Simulation summary

According to r2SCAN with spin–orbit coupling, Rb2CeW3O12 (space group R-3m) has a spin splitting of the valence band of 0.00 meV, a coefficient α of the SOC-induced valence-band spin splitting of 0.00 eV Å, a spin-splitting energy ΔE (CB) of 0.00 meV and a SOC-induced spin-splitting parameter α (conduction band) of 0.00 eV Å. According to r²SCAN, HfTa2Ga2 (space group P4/mbm) has a DOS at EF with SOC of 0.52 per eV per atom. According to HSE, In2Al2AsSb3 (space group Pmm2) has a calculated minimum direct band gap of 0.976 eV and a hole effective mass (harmonic mean over directions) of 0.138 m_e. According to r2SCAN with HSE06 band edges, an O vacancy (V_{O}) in Bi2(SeO3)3 (space group P2_1/c) (4e site at (0.06, 0.05, 0.43), most favorable growth conditions for the defect) (remark: further charges may be stable) has an energy of defect formation with the Fermi level at the gap centre of 1.07 eV. At the r2SCAN+rVV10 level, Ba2GaSnS5 (space group Cmc2_1) shows a ρ × λ (worst axis) of 86.6 ×10⁻¹⁶ Ω m². According to r²SCAN, Nb2WMo8 (space group C2/m) has an interband imaginary permittivity ε″ at 0.5 eV of 48, an interband imaginary permittivity ε″ at 0.75 eV of 27, an interband imaginary permittivity ε″ at 1 eV of 30, an interband imaginary permittivity ε″ at 1.25 eV of 32, an interband imaginary permittivity ε″ at 1.5 eV of 32 and an interband imaginary permittivity ε″ at 2 eV of 29. According to r²SCAN, HfTi7N8 (space group Fm-3m) (at 300 K) has an ω at 50% κph accumulation of 99 1/cm and an ω at 90% κph accumulation of 207 1/cm. According to r²SCAN, Y3CuSiSe7 (space group P6_3) has a VB1–VB2 splitting of 0.00 eV. At the r²SCAN level, VFePt3 (space group C2/c) shows an E_form of -0.47 eV atom⁻¹. At the r²SCAN level, Sr2Sn3O8 (space group P6_3mc) shows a refractive index for light polarized perpendicular to the c axis of 1.897 and a refractive index for polarisation parallel to the c-axis of 1.733. According to vdW-DF2, Mg4ZnTe5 (space group R3m) has an electron effective mass m* of 0.13 m_e. According to r²SCAN, KAsF6 (space group R-3m) has a distance to the convex hull of 0.0 meV per atom, an atomization energy per atom of 3.77 eV atom⁻¹ and a theoretical density of 3.37 g cm⁻³. According to r²SCAN, Sr4Cu3Al (space group Pmm2) has a hyperbolic window width of 0.00 eV and a mean ε2 over 800–2500 nm (interband only, no Drude term) of 27. At the r2SCAN+rVV10 level, a Mg3PON3(110) slab (space group Pmn2_1) shows a surface ionisation energy of 3.93 eV. At the r²SCAN level, Ba10CuB5N12 (space group P42/m) shows an average volume per atom of 19.8 Å³/atom. According to r²SCAN, amorphous Fe-Co-Hf (28 at.% Co and 18 at.% Hf, balance Fe) (remark: a learned potential made the glass; this method failed its lab check) has a vibrational contribution to the thermal conductivity at 300 K of 0.61 W/mK. According to AM05, Y2Cu3Zn (space group Cm) has a density of states N(E) averaged over approximately EF ± 0.2 eV of 0.677 states/eV per atom. At the r²SCAN level, HfNiRhPt (space group Pmmm) shows an electronic density of states at the Fermi level N(EF) of 0.42 per eV per atom. According to r²SCAN, CaMg2Ag2 (space group I4/mmm) has a density of states N(E) averaged over approximately EF ± 0.2 eV of 0.466 states/eV per atom. According to r²SCAN, EuRhAl4Si2 (space group P4/mmm) has a principal EFG component Vzz at the Al site of 2.55 ×10²¹ V/m², an asymmetry parameter η of the Al EFG tensor of 0.78, an Al quadrupolar coupling constant CQ (absolute value) of 9.03 MHz, a highest Al NQR frequency of 2.48 MHz, a principal EFG component Vzz at the Si site of 1.02 ×10²¹ V/m² and an asymmetry parameter η of the Si EFG tensor of 0.00. According to DD-RSH-CAM, In substituting for Cd (In_{Cd}) in Ag2CdGeS4 (space group Pmn2_1) (remark: further charges may be stable) has a (−/+) level relative to the valence band maximum of 2.23 eV and a (−/+) level's depth below the conduction band minimum of 0.04 eV. According to r²SCAN, Ni8Bi8SI (space group P4) has an average volume per atom of 23.0 Å³/atom. In the lab, it shows a volume of 22.27 Å³/atom (293 K, diffraction). According to r²SCAN, Sc4N2Se3 (space group C2/m) has a Fröhlich coupling constant α for electrons of 1.41, an electron-polaron binding energy Eb of 67 meV, an effective mass of the electron polaron of 1.1 m_e and an effective LO phonon energy ħω_LO of 47 meV. At the BLYP level, Ba2Zn2GeSi (space group P-6m2) shows a density of states N(E) averaged over approximately EF ± 0.4 eV of 0.327 states/eV per atom. According to HSE, FeGa (space group Pm-3m) has an average volume per atom of 13.8 Å³/atom. When FeGa (R-3m) is measured, the volume is 13.33 Å³/atom (diffraction). According to r2SCAN+rVV10, I-42d CuGaS2(101) with a Pmn2_1 AgCu2PS4(010) overlayer, coincidence cell 2 has a work of separation of 0.337 J/m², a shortest distance across the interface of 2.23 angstrom and a dipole potential step across the interface of -0.464 eV. At the r2SCAN with HSE06 band edges level, a S vacancy (V_{S}) in MgZnSeS (space group R3m) (remark: further charges may be stable) shows a (0/2+) level relative to the valence band maximum of 1.30 eV and a (0/2+) level's depth below the conduction band minimum of 1.73 eV. At the r²SCAN level, YRhTe (space group F-43m) shows a Fröhlich coupling constant α for electrons of 0.139, an electron-polaron binding energy Eb of 3.2 meV, an effective mass of the electron polaron of 0.17 m_e, a Fröhlich coupling constant α for holes of 0.172, a binding energy of the hole polaron of 4.0 meV and a hole polaron effective mass of 0.24 m_e. At the r²SCAN level, Hf2TiPt4Sb4 (space group I-42m) (temp. 300 K) shows an ω at 50% κph accumulation (100 nm grains) of 57 1/cm and an ω at 90% κph accumulation (100 nm grains) of 123 1/cm. According to r²SCAN, Sr3Zn4In2 (space group C2/m) has a 3d-projected electron count per Zn site in the occupied bands of 10, a centre of gravity of the occupied Zn 3d states with respect to the Fermi energy of -7.22 eV, a 5s-projected electron count per In site in the occupied bands of 1.6, a centre of gravity of the occupied In 5s states with respect to the Fermi energy of -5.26 eV, a 5p-projected electron count per In site in the occupied bands of 3.4 and a centre of gravity of the occupied In 5p states with respect to the Fermi energy of -1.55 eV. At the r²SCAN level, SrSO3 (space group Pnma) shows a conduction-band effective mass along c of 1.2 m_e, an electron m* (∥ a) of 2.0 m_e and a conduction-band effective mass along b of 2.8 m_e. According to r²SCAN, NaIn(TeO3)2 (space group Pbca) has a principal EFG component Vzz at the Na site of -0.92 ×10²¹ V/m², an asymmetry parameter η of the Na EFG tensor of 0.72, a Na quadrupolar coupling constant CQ (absolute value) of 2.31 MHz, a highest Na NQR frequency of 1.25 MHz, a principal EFG component Vzz at the In site of 3.23 ×10²¹ V/m² and an asymmetry parameter η of the In EFG tensor of 0.66.